gallium aluminum nitride (GaAl₂N₃) (P3m1); GW (G0W0 from LDA); theoretical Eg (direct): 4.444 eV; vs lab value: GaAl2N3 (alloy, P63mc): band gap = 4.87 eV (film, optical transmittance and reflectance)
Li₂CAs₂ (I4/mmm); LDA (remark: doubtful: the cell is unstable against strain in DFT); C11: 34.83 GPa; C12: 13.25 GPa; C13: 17.57 GPa; C33: 18.18 GPa; C44: -2.87 GPa
manganese fluoride (MnF₄) (I4₁/a); HSE06; maximum local moment m_max: 2.38 μB; magnetization: 0.00 T; E(lowest non-FM order) − E(FM): -2 meV per magnetic atom
C15 NaPt2 (Fd-3m); PBEsol (remark: doubtful); DOS within ~0.2 eV of EF: 0.402 states/eV per atom
vanadium iron silicide (V₂FeSi) (Ama2); r2SCAN; magnitude of the spin polarization at the Fermi level: 13 %
lithium molybdenum fluoride (Li₂MoF₅) (C2/m); r2SCAN; maximum local moment m_max: 1.67 μB; magnetization: 0.00 T; E(lowest non-FM order) − E(FM): -57 meV per magnetic atom
Ta2NbW2C5 (R-3m), +3% biaxial strain in the (0001) plane; PET-MAD-S 1.6 (machine-learned potential); volume: 11.2 Å³/atom
Au₂GeS₃ (Cmc2₁); r2SCAN; heat of formation: -0.20 eV atom⁻¹
Li-Dy-Rh-Bi compound LiDy₂Rh₂Bi₂ (P4̄m2); a learned potential, at 300 K with vibrations, on a structure that the potential relaxed and DFT didn't; V(300 K) from an ML potential including phonons: 21.14 Å³/atom
Rb4SnO4 (P-1); r²SCANh; theoretical electronic band gap: 3.64 eV
lithium lutetium oxide (LiLuO₂) (P2₁/m); HSE06; net magnetic moment μ: 0.00 Bohr magnetons per atom
chalcopyrite AgAlSe₂ (I4̄2d); HSE06; theoretical electronic band gap: 2.30 eV; vs lab value: band gap = 2.55 eV
antiperovskite Sc3InN (Pm-3m); r2SCAN; volume: 17.7 Å³/atom; vs lab value: volume = 17.60 Å³/atom (diffraction)
KIO₃ (Pna2₁); evGW0 from r²SCAN; smallest direct gap from eigenvalue self-consistent GW0: 5.73 eV; vs lab value: KIO3 (P1): optical gap = 4.02 eV (single crystal, 298 K, optical absorption edge)
cadmium telluride (CdTe); PET-OMat-S (machine-learned potential); volume: 36.4 Å³/atom; vs lab value: volume = 34.01 Å³/atom (diffraction)
K2BrCl (R-3m); the Bethe-Salpeter equation (on r²SCAN's bands); total oscillator strength f_tot of the first bright exciton: 3.80 per nm³; singlet–triplet exchange splitting of the lowest exciton: 156.6 meV; polarization-maximized oscillator strength of the lowest bright excitonic transition: 5.7 per nm³; Bethe-Salpeter binding energy Eb of the first singlet exciton: 1.028 eV; energy of the first bright exciton relative to the lowest singlet exciton: 0.000 meV; energy of the first non-dark singlet exciton relative to the lowest singlet: 0.000 meV